Computed values

According to r2SCAN+U, CuVF₆ (P1̄) has an atomic volume of 12.2 Å³/atom.

According to LDA, Ti₆Mn₃TlSn₂ (Cmmm) has an atomic volume of 15.5 Å³/atom.

According to HSE06, Cd₄MnSe₄Te (I4̄) has an atomic volume of 29.5 Å³/atom.

According to r²SCAN, Y₆OsO₁₂ (R3̄) has an atomic volume of 13.5 Å³/atom.

At the SCAN level, body-centered cubic Pt shows an atomic volume of 15.0 Å³/atom. As measured, Pt (Fm-3m) has a volume of 15.08 Å³/atom (diffraction).

According to r²SCAN, La4Te3 (Cmmm) has an atomic volume of 37.2 Å³/atom.

At the GGA-PBEsol level, HfFeIrGa (F4̄3m) shows an atomic volume of 14.3 Å³/atom.

According to r²SCAN, GdPd₂Al₃ (P6/mmm) has an atomic volume of 17.6 Å³/atom. In experiments on GdPd2Al3 (P6/mmm), the volume is 17.60 Å³/atom (diffraction).

According to MACE-MPA-0 (machine-learned potential), rock salt NbC (-0.8% isotropic strain within the (110) plane) has an atomic volume of 11.3 Å³/atom. Experiment gives unstrained NbC (Fm-3m) a volume of 11.16 Å³/atom (diffraction).

At the PET-MAD-S 1.6 (machine-learned potential) level, Ga₆AsSb₅ (Pmm2) shows an atomic volume of 27.8 Å³/atom.

At the r2SCAN+rVV10 level, La₆GeAs₃P₂ (C2/m) shows an atomic volume of 29.0 Å³/atom.

According to r²SCAN, TiIrGe (F-43m) has an atomic volume of 17.3 Å³/atom.

According to r²SCAN, Cu₂ZrSeS₂ (C2/m) has an atomic volume of 20.2 Å³/atom.

At the r²SCAN level, YScRu₂ (Fm3̄m) shows an atomic volume of 17.8 Å³/atom.

At the r²SCAN level, Ba₆Si₂Bi (Immm) shows an atomic volume of 41.9 Å³/atom.

At the r2SCAN+U level, Zr₂SnO₆ (C2/m) shows an atomic volume of 11.6 Å³/atom.

According to r2SCAN0, ZrIrSn (P-62c) has an atomic volume of 18.9 Å³/atom. Experiment gives ZrIrSn (P-62m) a volume of 18.88 Å³/atom (diffraction).

At the r²SCAN level, Hf4Bi2SbP (P-3m1) shows an atomic volume of 23.1 Å³/atom.

At the r²SCAN level, Y₆BSe₃S₂ (C2/m) shows an atomic volume of 22.4 Å³/atom.

At the r2SCAN+U+rVV10 level, molysite (FeCl₃) (R3̄) shows an atomic volume of 23.1 Å³/atom. As measured, it has a volume of 23.12 Å³/atom (diffraction).

According to r²SCAN, Ca₂GaSnN₃ (C2/m) has an atomic volume of 15.8 Å³/atom.

At the r²SCAN level, Ag3PdCl6F2 (C2/m) shows an atomic volume of 21.2 Å³/atom.

At the r²SCAN level, YSn3 (I4/mmm) shows an atomic volume of 26.2 Å³/atom.

At the PET-OMat-S+D3(BJ) (machine-learned potential) level, ordered GaTe₀.₅S₀.₅ (P6₃mc) (under 3 GPa) shows an atomic volume of 23.7 Å³/atom.